First-principles data

Crystal & Space group & Case & Theory & Remark & Result & experiment \\
\hline
copper zinc bromide (Cu2ZnBr4) & P-42m & at p = 3 GPa & PET-OMAD-S (machine-learned potential) & - & volume 22 Å³/atom & - \\
Sr2MgTeO6 (11-1) & C2/m & - & DFT (r2SCAN) & - & surface energy 1.5 J/m2 & - \\
Y-Sc-Zr compound YSc2Zr2 & P4/mbm & - & DFT (r2SCAN) & - & field gradient Vzz (Zr) -5.48 ×10²¹ V/m²; field gradient's asymmetry (Zr) 0.68; quadrupole coupling size (Zr) 23.3 MHz; highest NQR line (Zr) 6.51 MHz & - \\
P63/mmc Co(10-10) on Pm-3m FeCo(110) & - & - & r2SCAN+rVV10 & - & work of separation 4.66 J/m²; shortest distance across 2.26 Å; contact potential -0.157 eV & - \\
manganese nickel arsenide (MnNiAs) & Pnma & (111) face & DFT (r2SCAN) & - & work function 4.5 eV & - \\
Ti-Ag compound TiAg4 & I4/m & - & DFT (r2SCAN) & - & Neel temperature 280 K; mean field temperature 342 K; Curie Weiss temperature -403 K; magnon bandwidth 197 meV; fastest magnon speed 94 km/s & - \\
copper scandium sulfide (Cu3ScS3) & R-3 & holes & r2SCAN with spin–orbit coupling & The undoped crystal's own electrons and holes change the coefficient by 10 μV/K or more up to 10¹⁸ per cm³ at 900 K, and the second set's often at heavier doping and lower temperature too. Those values hang on the gap, and on giving electrons and holes the same relaxation time. r2SCAN usually makes a gap too narrow. HSE06 gives these bands a gap of 1.95 eV & highest power factor over relaxation time (with a coefficient of at least 100 microvolt per K, 300 K) 15 ×10¹⁰ W/(m K² s) & - \\
yttrium iridium sulfide (Y7IrS5) & Cmc21 & - & DFT (r2SCAN) & - & formation energy -1.9 eV/atom & - \\
BaGe6N8 & Imm2 & - & DFT (r2SCAN) & - & bulk modulus 131 GPa & - \\
Na2LiCrCl6 & R3 & - & r2SCAN+U & - & energy above hull 27 meV/atom; density 2.43 g/cm³ & - \\
chromium nitride (CrN) & P63/mmc & - & r2SCAN shifted to the HSE06 gap & - & refractive index at long wavelengths 3.59; electronic permittivity 12.9; refractive index at 589 nm 4.22; birefringence at long wavelengths 0.646; birefringence at 589 nm 1.124; onset of direct absorption at 1 per μm 2.52 eV & CrN (Fm-3m): electronic permittivity = 15 (film, 300 K, far-infrared ellipsometry); CrN (carlsbergite, Fm-3m): refractive index = 2.439 (film, at 800 nm, spectroscopic ellipsometry) \\
BaCaAu2Zn2 & P-3m1 & - & DFT (PBEsol) & - & volume 24 Å³/atom & - \\
vanadium chromium gallium nitride (V2Cr4Ga3N3) & Cmcm & double counting: following, bands: pbesol, kelvin: 600 & PBEsol+DMFT at 600 K, paramagnetic & - & paramagnet's gap by DMFT 0.0 eV; mass enhancement by DMFT 3.76; electronic heat capacity coefficient γ by DMFT, per formula unit 140.2 mJ/(mol K²); lasting local moment by DMFT 1.90 μB; instantaneous local moment by DMFT 2.68 μB & - \\
Mg2Cd4S4TeSe & Cm & - & DFT (r2SCAN) & - & volume 27 Å³/atom & - \\
V2O5(001) grown on MgTe2O5(010) & - & - & r2SCAN+rVV10 with HSE06 band edges & - & valence offset (film less substrate) -2.14 eV; conduction offset (film less substrate) -2.58 eV & - \\
Y-Pt-Zn compound Y4Pt2Zn & R-3m & - & DFT (r2SCAN) & - & nearest neighbours (Y–Pt) 2.95 Å; nearest neighbours (Y–Zn) 3.03 Å & - \\